Simulation summary

GGA-PBEsol run on zincblende beryllium sulfide (space group F-43m), -2% biaxial strain in the (111) plane finished: volume = 13.7 Å^3/atom
r²SCAN+D3(BJ)-ATM run on C4H12F4O2Se2Sn2 (space group P-1), +2.4% uniaxial strain along [100] finished: volume = 12.0 Å^3/atom
rSCAN run on cesium sodium scandium chloride double perovskite (space group Fm-3m), -1% biaxial strain in the (001) plane finished: volume = 28.2 Å^3/atom
r²SCAN run on InLiF4 (space group P2/c) finished: volume = 11.4 Å^3/atom [lab value: InLiF4 (Pbcn): volume 11.54 Å³/atom (diffraction)]
r²SCAN run on MoW2 (space group Fmmm) finished: volume = 15.8 Å^3/atom
OFR2 run on BaCO3 (space group R3m) finished: volume = 14.5 Å^3/atom [lab value: BaCO3 (Pnma): volume 15.19 Å³/atom (diffraction)]
r²SCAN+U run on VZrO4 (space group P2_1/c) finished: volume = 11.3 Å^3/atom
ωB97X run on Rb2Ag2SeTe (space group P-6m2), -1% biaxial strain in the (10-10) plane finished: volume = 32.5 Å^3/atom